DFT results

Heusler ScPd2Sn / r2SCAN+rVV10 / shear modulus 39 GPa / Young's modulus 108 GPa
Ti6Cr7 (space group R-3m) / r2SCAN / shear modulus 37.8 GPa / Young's modulus 104 GPa / Poisson ratio 0.38 / density 6.01 g/cm³ / hydrostatic bulk modulus 144 GPa / universal anisotropy index 1.2
Sc2CoIn8 (space group P4/mmm) / r2SCAN / shear modulus 33.7 GPa / Young's modulus 87.8 GPa / Poisson ratio 0.30 / density 7.48 g/cm³ / hydrostatic bulk modulus 74.0 GPa / universal anisotropy index 0.15
ScZnIn2 (space group P4/mmm) / r2SCAN / shear modulus 47.9 GPa / Young's modulus 119 GPa / Poisson ratio 0.24 / density 6.97 g/cm³ / hydrostatic bulk modulus 74.8 GPa / universal anisotropy index 0.02
Heusler Co2VSi / r2SCAN / shear modulus 110 GPa / Young's modulus 287 GPa
C4H5N9Zn (space group P2_1/c) / r2SCAN+rVV10 / shear modulus 6.7 GPa / Young's modulus 17.6 GPa / Poisson ratio 0.31 / density 1.97 g/cm³ / hydrostatic bulk modulus 12.9 GPa / universal anisotropy index 1.9
CoIr3 (space group P63/mmc) / r2SCAN / shear modulus 148 GPa / Young's modulus 385 GPa
cinnabar-type HgSe / r2SCAN+rVV10 / shear modulus 14 GPa / Young's modulus 36 GPa [experimental value: HgSe (F-43m): shear modulus = 14.8 GPa (isotropic average of measured elastic constants)]
TaPt6Ag (space group P4/mmm) / r2SCAN / shear modulus 83.2 GPa / Young's modulus 224 GPa / Poisson ratio 0.35 / density 19.4 g/cm³ / hydrostatic bulk modulus 244 GPa / universal anisotropy index 0.30
Co2Rh3Pt4 (space group C2/m) / r2SCAN / shear modulus 105 GPa / Young's modulus 274 GPa / Poisson ratio 0.31 / density 15.8 g/cm³ / hydrostatic bulk modulus 235 GPa / universal anisotropy index 0.74
Mg4Rh3Ag (space group R-3m) / r2SCAN / shear modulus 56.2 GPa / Young's modulus 145 GPa / Poisson ratio 0.29 / density 6.96 g/cm³ / hydrostatic bulk modulus 113 GPa / universal anisotropy index 0.40
HfTiMoCu (space group P4mm) / r2SCAN / shear modulus 46.8 GPa / Young's modulus 127 GPa / Poisson ratio 0.36 / density 9.82 g/cm³ / hydrostatic bulk modulus 146 GPa / universal anisotropy index 0.13
Mg3AuIn (space group Pm-3m) / r2SCAN / shear modulus 22.4 GPa / Young's modulus 59.9 GPa / Poisson ratio 0.34 / density 6.23 g/cm³ / hydrostatic bulk modulus 61.3 GPa / universal anisotropy index 2.6
MgFeCo2 (space group Fm-3m) / r2SCAN / shear modulus 62 GPa / Young's modulus 162 GPa
FeBPO4(OH)2 (space group P3_221) / r2SCAN+U / shear modulus 38.1 GPa / Young's modulus 101 GPa / Poisson ratio 0.32 / density 3.13 g/cm³ / hydrostatic bulk modulus 94.4 GPa / universal anisotropy index 0.38
Sc3RuSi3 (space group C2/m) / r2SCAN / shear modulus 78.0 GPa / Young's modulus 193 GPa / Poisson ratio 0.24 / density 4.36 g/cm³ / hydrostatic bulk modulus 122 GPa / universal anisotropy index 0.12
AgAu(CN)4 (space group P2/c) / r2SCAN / shear modulus 5.1 GPa / Young's modulus 14.1 GPa / Poisson ratio 0.39 / density 3.46 g/cm³ / hydrostatic bulk modulus 12.3 GPa / universal anisotropy index 16
V5O9 (space group P-1) / r2SCAN / shear modulus 68 GPa / Young's modulus 173 GPa
LiCaSn (space group P6_3/mmc) / PBEsol / shear modulus 27 GPa / Young's modulus 64 GPa
Li2CuVSe4 (space group P-42m) / r2SCAN / shear modulus 8 GPa / Young's modulus 19 GPa
LiMg5Ni2O8 (space group Immm) / r2SCAN+U / shear modulus 120 GPa / Young's modulus 290 GPa
Ti3Fe4Ge (space group P4/mmm) / r2SCAN / shear modulus 137 GPa / Young's modulus 339 GPa
Ta2RhIrSn2 (space group Pm) / r2SCAN / shear modulus 79.8 GPa / Young's modulus 210 GPa / Poisson ratio 0.31 / density 12.6 g/cm³ / hydrostatic bulk modulus 189 GPa / universal anisotropy index 0.04
Cu2As2Se5 (space group C2/m) / r2SCAN+rVV10 / shear modulus 16.0 GPa / Young's modulus 41.2 GPa / Poisson ratio 0.29 / density 5.38 g/cm³ / hydrostatic bulk modulus 28.5 GPa / universal anisotropy index 2.3
Ni5Zn2Ge (space group I4/mmm) / r2SCAN / shear modulus 72.1 GPa / Young's modulus 192 GPa / Poisson ratio 0.33 / density 9.11 g/cm³ / hydrostatic bulk modulus 188 GPa / universal anisotropy index 1.5
MnAl2 (space group C2/c) / r2SCAN / shear modulus 72.2 GPa / Young's modulus 173 GPa / Poisson ratio 0.20 / density 4.27 g/cm³ / hydrostatic bulk modulus 95.8 GPa / universal anisotropy index 0.59
CaLaInSn (space group Pmmm) / r2SCAN / shear modulus 29.2 GPa / Young's modulus 72.5 GPa / Poisson ratio 0.24 / density 5.81 g/cm³ / hydrostatic bulk modulus 46.3 GPa / universal anisotropy index 0.30
NaSr2Ga7 (space group C222) / r2SCAN / shear modulus 28 GPa / Young's modulus 71 GPa
MgRh2TiO6 (space group Pc) / r2SCAN+U / shear modulus 87 GPa / Young's modulus 231 GPa
Ba2Co(AsO4)2 (space group P-1) / r2SCAN+U / shear modulus 25.7 GPa / Young's modulus 67.2 GPa / Poisson ratio 0.31 / density 4.74 g/cm³ / hydrostatic bulk modulus 55.0 GPa / universal anisotropy index 1.2
Pt2GaGe (space group P2_1/m) / r2SCAN / shear modulus 62 GPa / Young's modulus 165 GPa
CoNi3 (space group P6_3/mmc) / r2SCAN / shear modulus 80 GPa